First-principles data

## half-Heusler niobium iron antimonide, at a pressure of 6 GPa
GW (G0W0 from PBE) results
computed band gap: 0.34 eV
measured: NbFeSb (F-43m) at ambient pressure: band gap = 0.41 eV (room-temperature FTIR reflectance)

## LiMgRuGe (F-43m), (110) surface
r2SCAN results
vacuum work function: 3.41 eV

## NiSi3P4 (I-42m)
PET-MAD-S 1.6+D3(BJ) (machine-learned potential) results
directionally averaged lattice thermal conductivity κ_L at 300 K: 27.13 W m-1 K-1
lattice thermal conductivity perpendicular to the c axis at 300 K: 28.30 W m-1 K-1
phonon thermal conductivity along the c-axis at 300 K: 24.79 W m-1 K-1
lattice thermal conductivity (κ_xx + κ_yy + κ_zz)/3 at 300 K with one isotope per element: 27.87 W m-1 K-1
measured: thermal conductivity = 10 W/(m K) (polycrystal, 300 K, PPMS thermal transport option)

## BaTh2Se6 (Immm)
r2SCAN+rVV10 results
fraction of incident solar radiation absorbed by a flat surface: 62 %
Q_LSP (−ε′/ε″) at 633 nm: 0.00
reflectance at 633 nm: 37 %
reflectance contrast between polarisations at 633 nm: 39 points